Calculations on TlIn2IO8 [Cmmm] with DFT (r2SCAN) yield a field gradient Vzz (Tl) of -50.5 ×10²¹ V/m², a field gradient's asymmetry (Tl) of 0.77, a field gradient Vzz (In) of -7.02 ×10²¹ V/m², a field gradient's asymmetry (In) of 0.47, a quadrupole coupling size (In) of 131 MHz and a highest NQR line (In) of 21.4 MHz.
With hybrid DFT (HSE06), we obtain for the (11-20) facet of Cd2 Mg2 S3 Te1 [R3m] (10.5 Å film) a surface energy of 0.4 J/m².
Calculations on Cs2NaBiCl6 [Fm-3m] (on the r2SCAN+rVV10 structure) with PBEsol-1/2 yield a calculated band gap of 5.2 eV. In the lab, it shows an optical gap of 3.1 eV (powder, diffuse reflectance).
With DFT-PBEsol, we obtain for Ir3 Mn2 Rh1 Ta2 [Fmmm] a calculated band gap of 0.0 eV.
With DFT (r2SCAN), we obtain for Mo1 Ti1 V1 W1 [F-43m] a sizes of spin moments (with spin-orbit coupling, V) of 1.29 μB.
Calculations on La1 Mg1 P2 Pt2 [P-3m1] with DFT (r2SCAN) yield an interband ε2 (0.5 eV) of 24, an interband ε2 (0.75 eV) of 29, an interband ε2 (1 eV) of 28, an interband ε2 (1.25 eV) of 17, an interband ε2 (1.5 eV) of 12 and an interband ε2 (2 eV) of 10.
Calculations on Cu3 O4 Ti1 [P21/c] with r2SCAN+U and HSE06 yield a static dielectric constant of 27.
Calculations on Cr1 Mn2 Si1 [Fm-3m] with DFT (r2SCAN) yield a mean spins with what they induce (Mn) of 3.49 μB and a mean spins with what they induce (Cr) of 3.1 μB.
Calculations on the (21-34) surface of HfNb3O6 [R-3] (ending in HfNb3O6 over HfNb3O6, from the bulk band edges) with DFT (r2SCAN) yield a surface electron affinity of 2.8 eV.
With DFT (r2SCAN), we obtain for Al1 Ni3 Zn2 [P4/mmm] a reflectance (450 nm) of 40 %, a reflectance (550 nm) of 53 %, a reflectance (633 nm) of 61 % and a reflectance (650 nm) of 61 %.
Calculations on Ge1 I2 La2 [P-3m1] with r2SCAN+SOC (remark: The undoped crystal's own electrons and holes change the coefficient by 10 μV/K or more up to 10¹⁹ per cm³ at 600 K and up to 10²⁰ at 900 K, and the second set's often at heavier doping and lower temperature too. Those values, of which some even have their sign reversed, hang on the gap, and on giving electrons and holes the same relaxation time. r2SCAN usually makes a gap too narrow. HSE06 gives these bands a gap of 0.55 eV) yield a undoped conductivity over relaxation time (300 K) of 0.00036 ×10¹⁸ per Ω m s, a undoped conductivity over relaxation time (600 K) of 0.15 ×10¹⁸ per Ω m s and a undoped conductivity over relaxation time (900 K) of 1.3 ×10¹⁸ per Ω m s.
With DFT (r2SCAN), we obtain for N3 Rb3 Tc1 [P21/c] a distance to the next valence band of 0.00 eV.
Calculations on Au1 Pd1 Zn1 [I4mm] (+0.75% biaxial strain in the (001) plane) with DFT (LDA) yield a density of states within about 0.2 eV of the Fermi level of 0.322 states/eV per atom, a mean Fermi velocity of 8.269 10⁵ m/s, an energy relative to the unstrained cell of 0.279 meV/atom and a mean in-plane stress, positive in tension of 0.486 GPa.
Calculations on B1 Rh3 Y1 [Pm-3m] (on the lattice of ScRh3B) with v2-sregTM yield a calculated band gap of 0.0 eV. As measured, unstrained B1 Rh3 Y1 (Pm-3m) has a band gap of 0 eV (a metal, no gap).
Calculations on Ba1 F8 Sc2 [C2/m] with DFT (r2SCAN) yield a nearest neighbours (Sc–F) of 2.11 Å and a nearest neighbours (Ba–F) of 2.71 Å.
With Boltzmann equation in r2SCAN+rVV10, we obtain for O5 Rb1 Ta1 Ti1 [Pnma] (temperature: 300) a mean lattice thermal conductivity in r2SCAN with dispersion forces at 300 K of 2.87 W/(m K), a lattice thermal conductivity in its worst direction at 300 K by the Boltzmann equation in r2SCAN of 1.17 W/(m K), a ratio of the best direction's lattice thermal conductivity to the worst's at 300 K by the Boltzmann equation in r2SCAN of 4.18, a mean width of the phonons, as a share of their frequency, at 300 K by the Boltzmann equation in r2SCAN of 2.56 % and a share of the lattice thermal conductivity that is tunnelling between modes at 300 K by the Boltzmann equation in r2SCAN of 12.70 %.